Calculated properties

Task: estimate the HSEsol result for NaH2N (space group P-421m).
Answer: calculated band gap 4.04 eV

Task: estimate the r2SCAN result for ScZrAs2 (space group P4/mmm).
Answer: calculated band gap 0.00 eV

Q: What does r2SCAN+rVV10 give for In9SnTe6 (space group I4/m)?
A: The calculated band gap is 0.00 eV.

Task: estimate the r2SCAN+U result for Ba3MnHf2O9 (space group P-3m1).
Answer: calculated band gap 2.42 eV

Task: estimate the HSE06 result for Li3Pu2Cl8 (space group P-1).
Answer: calculated band gap 0.42 eV

Task: estimate the r2SCAN result for Rb2SrCd2S4 (space group C2/m) (-1% biaxial strain in the (001) plane).
Answer: calculated band gap 2.23 eV

Task: estimate the evGW@r2SCAN result for beta-lithium phosphate.
Answer: calculated band gap 10.19 eV
As measured, Li3PO4 (Pnma) has an optical gap of 8.37 eV (single crystal, 78 K, optical absorption edge at K = 100 cm-1).

Q: What does r2SCAN give for tin niobate (space group C2/c)?
A: The calculated band gap is 1.93 eV.
In experiments on it, the optical gap is 2.33 eV (roughly, with about 2.45 eV in most powders from a flux, at an unstated temperature, by diffuse reflectance).

Task: estimate the r2SCAN+U result for K3Mg2NiF9 (space group P-3m1).
Answer: calculated band gap 5.50 eV

Q: What does HSE06 give for CaCu2Si2 (space group I4/mmm)?
A: The calculated band gap is 0.00 eV.

Q: What does HSE06 give for Y2Mg3UN6 (space group C2/m)?
A: The calculated band gap is 2.58 eV.

Task: estimate the HSE06 result for FeNb2O6 (space group Pbcn).
Answer: calculated band gap 2.00 eV
As measured, it has a band gap of 2.08 eV (columbite, Fe2+ to Nb5+ charge transfer).